Computed values

| Compound | Space group | System | Method | Remark | Result | measured |
|---|---|---|---|---|---|---|
| periclase (MgO) | - | +1.5% [001]/[110] shear strain | PBE+D4 | - | hole mass (harmonic mean over directions) 0.909 m_e; energy relative to the unstrained cell 0.958 meV/atom; shear stress 2.202 GPa | - |
| YScInN3 | P3m1 | - | WC | doubtful | hole mass (harmonic mean over directions) 0.418 m_e | - |
| MgCdSe2 | P3m1 | - | PBEsol | - | hole mass (harmonic mean over directions) 0.344 m_e; shear modulus (Hill average) 14.48 GPa; Young's modulus (Hill average) 39.59 GPa; elastic constant C11 70.79 GPa; elastic constant C12 42.84 GPa | - |
| InAl4N5 | R-3m | - | PBEsol | doubtful | hole mass (harmonic mean over directions) 0.644 m_e | - |
| rocksalt CaSe | Fm-3m | -3% biaxial strain parallel to (001) | PBE | - | hole mass (harmonic mean over directions) 0.374 m_e | - |
| rocksalt BaTe | - | +1% biaxial strain parallel to (110) | WC | - | hole mass (harmonic mean over directions) 0.373 m_e | - |
| K3P | Fm-3m | - | WC | doubtful | hole mass (harmonic mean over directions) 1.133 m_e | - |
| Cs2AgSbCl6 double perovskite | Fm-3m | at 4 GPa | PBE | - | hole mass (harmonic mean over directions) 0.336 m_e | - |
| YPS4 | I-4 | with the lattice vectors of InPS4 | RPBE | - | hole mass (harmonic mean over directions) 1.621 m_e | - |
| MgZn4O5 | Cm | -2% biaxial strain parallel to (100) | AM05 | - | hole mass (harmonic mean over directions) 0.563 m_e | - |
| rutile GeO2 | - | 12 GPa | PBEsol | - | hole mass (harmonic mean over directions) 1.208 m_e; shear modulus (Hill average) 134.8 GPa; Young's modulus (Hill average) 350.4 GPa; elastic constant C11 347.1 GPa; elastic constant C12 264.0 GPa | GeO2 (P42/mnm) at ambient pressure: C11 = 337.2 GPa (single crystal, ultrasonics), C12 = 188.2 GPa (single crystal, ultrasonics); GeO2 (rutile structure, P42/mnm) at ambient pressure: shear modulus = 150.8 GPa (298 K, isotropic average); GeO2 (tetragonal, P42/mnm) at ambient pressure: Young's modulus = 378 GPa (isotropic average) |
| BN | F-43m | +3% biaxial strain parallel to (110) | PBE+D3 | - | hole mass (harmonic mean over directions) 0.550 m_e; energy relative to the unstrained cell 31.01 meV/atom; mean in-plane stress, positive in tension 26.91 GPa | - |